Simulation summary

| formula | symmetry | system | method | result | experimental value |
|---|---|---|---|---|---|
| Ca2SnS4 | Cmmm | - | r2SCAN+rVV10 | energy of formation -1.61 eV per atom | - |
| 400 °C-annealed CdTe with a ZnTe content of 50% and phosphorus doping of 10^16.8 cm⁻³ (growth conditions: 750 °C, anion share 0.15, 10^0 bar hydrogen) | - | - | HSE (33% exact exchange) defect energies in mass action | log10 of the holes per cm³ 16.77; log10 of the compensating charge per cm³ 13.94; supersaturation -0.786 eV | - |
| MgF2 | I41/amd | - | HSE06 | theoretical band gap 9.38 eV | MgF2 (P42/mnm): band gap 12.4 eV (reflectance) |
| otavite (CdCO3) | - | - | LDA | volume 10.9 Å³ per atom | volume 11.39 Å³/atom (diffraction) |
| CsLiWO4 | F-43m | - | r2SCAN | energy of formation -2.42 eV per atom | - |
| BaUO2F4 | P-1 | - | an independent-particle absorption spectrum (r2SCAN, shifted to HSE06's gap) | photon energy at which absorption reaches 1 per μm 5.16 eV; electronic permittivity by independent particles 2.84; Abbe number 57.2; theoretical height of the onset of absorption above the band gap 0.18 eV | - |
| hcp Hf | P63/mmc | P = 6 GPa | LDA | volume 19.9 Å³ per atom | Hf (P63/mmc) at ambient pressure: volume 22.35 Å³/atom (diffraction) |
| Sc2TiNi9 | R-3m | - | PBE | density 7.10 g/cm³; energy above competing phases 99 meV/atom; cohesive energy 5.05 eV/atom; states at Fermi level 1.26 per eV per atom | - |
| rhodochrosite (MnCO3) | R-3c | double counting: following, kelvin: 600 | PBEsol+DMFT at 600 K, paramagnetic | gap of the paramagnet by DMFT 4.7 eV; paramagnet's largest lasting local moment along one axis by DMFT 4.9 μB; largest instantaneous local moment along one axis by DMFT 4.87 μB | - |
| FeTiSiO5 | C2/c | - | a learned potential, which relaxed it where DFT didn't | volume, as a learned potential alone relaxes it 11.19 Å³ per atom; formation energy, as a learned potential alone relaxes it -2.785 eV per atom; energy above rivals, as a learned potential alone relaxes it 24 meV per atom | - |
| CrIr3 | P63/mmc | - | PBE | bulk modulus 314 GPa | - |
| Li4BN2H | Immm | no spin | r2SCAN | density 1.51 g/cm³; cohesive energy 3.88 eV/atom | - |
| BaSrS2 | R-3m | - | r2SCAN | energy of formation -2.43 eV per atom | - |
| Al2Si2O7 | P-1 | - | r2SCAN | volume 10.4 Å³ per atom | - |
| BaBeF4 | I41/amd | - | r2SCAN+rVV10 | static permittivity 5.5 | - |
| RbTaMoO6 | Cc | - | r2SCAN | volume 15.8 Å³ per atom | - |
| MnMo2N3 | P63/mmc | - | r2SCAN | density 7.96 g/cm³; cohesive energy 5.37 eV/atom; states at Fermi level 0.24 per eV per atom | - |
| Ta3V2B3 | P63/mcm | - | PBE | theoretical band gap 0.00 eV | - |
| Hf3W2ReGe3 | Amm2 | - | anisotropic Eliashberg theory in r2SCAN | superconducting temperature by anisotropic Eliashberg theory in r2SCAN 9.9 K | - |
| TmIrPtSi2 | P4/nmm | - | PBE | density 12.11 g/cm³; states at Fermi level 0.30 per eV per atom | - |
| GeSi7 | P-42m | phosphorus-for-germanium substitution (P_{Ge}), (001)-oriented, in-plane biaxial strain of -2.25%, 1 of 4 sites doped | PBEsol | theoretical gap between filled and empty levels 0.000 eV | - |
| CaN8 | Im-3m | - | r2SCAN | density 1.47 g/cm³; energy above competing phases 39 meV/atom; cohesive energy 4.68 eV/atom; states at Fermi level 0.43 per eV per atom | - |
| SnB5O7F3 | Cmc21 | - | r2SCAN | volume 10.9 Å³ per atom | - |
| PtHf2Se4S2 | C2/m | - | HSE06 | theoretical least direct gap 1.49 eV | - |